r2SCAN run on triclinic Ag8Au2Zn3 intermetallic (space group P-1) finished: energy above the convex hull = 95 meV/atom, cohesion energy = 2.62 eV per atom, density of states at the Fermi energy = 0.28 per eV per atom, bare Sommerfeld coefficient = 8.5 mJ/(mol K²), D_calc = 10.65 g/cm³, spin-orbit-corrected formation energy per atom = 0.007 eV per atom
r2SCAN run on CeCu2Ge2 (space group I4/mmm) finished: energy above the convex hull = 0.0 meV/atom, cohesion energy = 4.47 eV per atom, density of states at the Fermi energy = 0.31 per eV per atom, bare Sommerfeld coefficient = 3.70 mJ/(mol K²), D_calc = 7.80 g/cm³ [observed: Sommerfeld coefficient = 100 mJ/(mol K²) (in the antiferromagnetic state, towards 0 K)]
r2SCAN run on rhombohedral vanadium palladium carbide V2Pd2C (space group R-3m) finished: energy above the convex hull = 33 meV/atom, cohesion energy = 5.45 eV per atom, density of states at the Fermi energy = 1.02 per eV per atom, bare Sommerfeld coefficient = 11.95 mJ/(mol K²), D_calc = 8.78 g/cm³
r2SCAN run on cubic copper aluminum protactinium oxide Cu3Al4PaO12 (space group Im-3) finished: energy above the convex hull = 40 meV/atom, cohesion energy = 5.85 eV per atom, density of states at the Fermi energy = 0.63 per eV per atom, bare Sommerfeld coefficient = 30.0 mJ/(mol K²), D_calc = 6.52 g/cm³, spin-orbit-corrected formation energy per atom = -2.524 eV per atom
r2SCAN run on tetragonal titanium chromium germanide TiCrGe (space group I4/mmm) finished: energy above the convex hull = 2 meV/atom, cohesion energy = 4.46 eV per atom, density of states at the Fermi energy = 0.51 per eV per atom, bare Sommerfeld coefficient = 3.63 mJ/(mol K²), D_calc = 6.27 g/cm³
r2SCAN run on orthorhombic La2MgIn3 intermetallic (space group Fmmm) finished: energy above the convex hull = 20 meV/atom, cohesion energy = 3.39 eV per atom, density of states at the Fermi energy = 0.61 per eV per atom, bare Sommerfeld coefficient = 8.58 mJ/(mol K²), D_calc = 6.31 g/cm³
r2SCAN run on Ti2Cr4C3As3 (space group C2/c) finished: energy above the convex hull = 101 meV/atom, cohesion energy = 4.99 eV per atom, density of states at the Fermi energy = 0.33 per eV per atom, bare Sommerfeld coefficient = 9.2 mJ/(mol K²), D_calc = 6.38 g/cm³
r2SCAN+rVV10 run on tetragonal strontium bismuth oxide Sr6Bi3O2 (space group I4/mmm) finished: energy above the convex hull = 71 meV/atom, cohesion energy = 4.05 eV per atom, density of states at the Fermi energy = 0.47 per eV per atom, bare Sommerfeld coefficient = 12.2 mJ/(mol K²), D_calc = 5.83 g/cm³, spin-orbit-corrected formation energy per atom = -1.788 eV per atom
r2SCAN+rVV10 run on orthorhombic calcium lanthanum selenide Ca3LaSe4 (space group Cmmm) finished: energy above the convex hull = 43 meV/atom, cohesion energy = 4.99 eV per atom, density of states at the Fermi energy = 0.26 per eV per atom, bare Sommerfeld coefficient = 4.88 mJ/(mol K²), D_calc = 4.53 g/cm³
r2SCAN run on BaY2In3 (space group P4/mmm) finished: energy above the convex hull = 31 meV/atom, cohesion energy = 3.49 eV per atom, density of states at the Fermi energy = 0.63 per eV per atom, bare Sommerfeld coefficient = 8.82 mJ/(mol K²), D_calc = 6.08 g/cm³
r2SCAN run on tetragonal Ba5Zn4Al intermetallic (space group P4/mmm) finished: energy above the convex hull = 65 meV/atom, cohesion energy = 2.11 eV per atom, density of states at the Fermi energy = 0.69 per eV per atom, bare Sommerfeld coefficient = 16.2 mJ/(mol K²), D_calc = 4.73 g/cm³
r2SCAN run on orthorhombic Zr6Zn2In intermetallic (space group Immm) finished: energy above the convex hull = 92 meV/atom, cohesion energy = 4.57 eV per atom, density of states at the Fermi energy = 0.86 per eV per atom, bare Sommerfeld coefficient = 18.27 mJ/(mol K²), D_calc = 6.86 g/cm³
r2SCAN+rVV10 run on monoclinic Sn5GeSe6 (space group C2/m) finished: energy above the convex hull = 56 meV/atom, cohesion energy = 3.52 eV per atom, density of states at the Fermi energy = 0.002 per eV per atom, bare Sommerfeld coefficient = 0.05 mJ/(mol K²), D_calc = 6.06 g/cm³, spin-orbit-corrected formation energy per atom = -0.374 eV per atom
r2SCAN run on C15 UIr2 finished: energy above the convex hull = 0.0 meV/atom, cohesion energy = 7.25 eV per atom, density of states at the Fermi energy = 1.34 per eV per atom, bare Sommerfeld coefficient = 9.45 mJ/(mol K²), D_calc = 19.38 g/cm³, spin-orbit-corrected formation energy per atom = -0.729 eV per atom [observed: Sommerfeld coefficient = 62.4 mJ/(mol K²) (MgCu2 type, polycrystal, low-temperature specific heat), density = 19.62 g/cm³ (MgCu2 type (C15), 293 K, X-ray powder diffraction)]
r2SCAN run on monoclinic Hf2TiNi2Pd2As4 (space group Pm) finished: energy above the convex hull = 40 meV/atom, cohesion energy = 4.99 eV per atom, density of states at the Fermi energy = 0.10 per eV per atom, bare Sommerfeld coefficient = 2.5 mJ/(mol K²), D_calc = 9.52 g/cm³, spin-orbit-corrected formation energy per atom = -0.770 eV per atom
r2SCAN run on orthorhombic CuAgAu14 intermetallic (space group Amm2) finished: energy above the convex hull = 19 meV/atom, cohesion energy = 3.42 eV per atom, density of states at the Fermi energy = 0.22 per eV per atom, bare Sommerfeld coefficient = 8.2 mJ/(mol K²), D_calc = 17.65 g/cm³, spin-orbit-corrected formation energy per atom = -0.007 eV per atom